Calculated properties

Task: estimate the r2SCAN result for hexagonal Au1 Ga3 Nb2 [P63/mmc, No. 194].
Answer: field gradient Vzz (Nb) -5.24 ×10²¹ V/m², field gradient's asymmetry (Nb) 0.00, quadrupole coupling size (Nb) 40.6 MHz, highest NQR line (Nb) 6.76 MHz, field gradient Vzz (Ga) 2.97 ×10²¹ V/m² and field gradient's asymmetry (Ga) 0.56

Q: What does r2SCAN+rVV10 give for monoclinic germanium dibromide [P21/c, No. 14]?
A: The electrons per atom (filled shells, Ge 4s) is 1.9, the band centre from the valence band top (filled shells, Ge 4s) is -5.87 eV, the electrons per atom (filled shells, Ge 4p) is 1.7, the electrons per atom (filled shells, Br 4p) is 5.2 and the band centre from the valence band top (filled shells, Br 4p) is -2.04 eV.

Task: estimate the PET-OMAD-S (machine-learned potential) result for tetragonal Al1 Cu1 [I41/amd, No. 141].
Answer: formation energy -0.15 eV/atom
Measurements on Al1 Cu1 (η2, C2/m) find a formation enthalpy of -39.9 kJ/mol.

Q: What does rVV10 give for beta-Ga2O3 [C2/m] (+3% biaxial strain in the (010) plane)?
A: The volume is 11.6 Å³/atom.
Experiment gives unstrained Ga2O3 (C2/m) a volume of 10.44 Å³/atom (273 K, diffraction).

Q: What does r2SCAN give for ScZrNi4In2 [P-6m2]?
A: The wavelength (dip in reflectance) is 600 nm and the reflectance (dip in reflectance) is 40 %.

Task: estimate the r2SCAN+rVV10 result for amorphous 34.8HfO2-27ZrO2-25.8MgO-12.4Al2O3 (mol%) (remark: a learned potential made the glass).
Answer: harmonic heat capacity (500 K) 0.505 J/(g K) and harmonic heat capacity (600 K) 0.524 J/(g K)

Task: estimate the r2SCAN result for Yb2MgSi2 [P4/mbm].
Answer: states at the Fermi level 1.47 per eV per atom

Task: estimate the Boltzmann equation in the hybrid HSE06 result for rhombohedral barium hexafluorosilicate [R-3m, No. 166] (temperature: 300).
Answer: mean lattice thermal conductivity at 300 K by the Boltzmann equation in HSE06 2.16 W/(m K), lattice thermal conductivity in its worst direction at 300 K by the Boltzmann equation in HSE06 1.84 W/(m K), ratio of the best direction's lattice thermal conductivity to the worst's at 300 K by the Boltzmann equation in HSE06 1.52, mean width of the phonons, as a share of their frequency, at 300 K by the Boltzmann equation in HSE06 2.45 % and share of the lattice thermal conductivity that is tunnelling between modes at 300 K by the Boltzmann equation in HSE06 8.99 %

Task: estimate the r2SCAN result for orthorhombic Ga4 Mg2 Zn5 [Immm, No. 71].
Answer: volume 17.6 Å³/atom

Q: What does r2SCAN+D3(BJ) give for orthorhombic C1 Li1 N1 O1 [Cmcm, No. 63]?
A: The volume is 10.1 Å³/atom.

Task: estimate the PBEsol result for Ti2GaC MAX phase [P63/mmc, No. 194] (+3% (11-20) biaxial strain, out-of-plane dimension fixed).
Answer: density of states within about 0.2 eV of the Fermi level 0.339 states/eV per atom, energy relative to the unstrained cell 23.68 meV/atom and mean in-plane stress, positive in tension 9.772 GPa

Q: What does r2SCAN+U give for rhombohedral Fe1 Mn2 Nb1 O6 [R3, No. 146] (T = 300 K)?
A: The cubic forces at classical thermal displacements percent of harmonic is 16, the four phonon percent of heat carrying phonons scattering is 6 and the tunnelling percent of conductivity is 10.

Task: estimate the r2SCAN + spin-orbit coupling result for electrons in KYS2 [R-3m].
Answer: Seebeck coefficient at 300 K (doping 1e+18 per cm³) -541 μV/K, Seebeck coefficient at 300 K (doping 1e+19 per cm³) -344 μV/K, Seebeck coefficient at 300 K (doping 1e+20 per cm³) -161 μV/K and Seebeck coefficient at 300 K (doping 1e+21 per cm³) -45 μV/K

Task: estimate the LDA result for monoclinic Au1 In2 Pd6 [C2/m, No. 12].
Answer: density of states within about 0.2 eV of the Fermi level 0.420 states/eV per atom

Q: What does r2SCAN give for tetragonal Ca2 In1 Ir5 Si2 [P4/mbm, No. 127]?
A: The mean Bader basin volume (Ca) is 11.6 Å³, the mean Bader basin volume (Ir) is 22.1 Å³, the mean Bader basin volume (In) is 15.9 Å³ and the mean Bader basin volume (Si) is 8.3 Å³.

Task: estimate the r2SCAN result for orthorhombic Ga3 Ir2 Y1 [Cmcm, No. 63].
Answer: electrons per atom (filled shells, Ga 4p) 2.2 and band centre from the Fermi level (filled shells, Ga 4p) -4.05 eV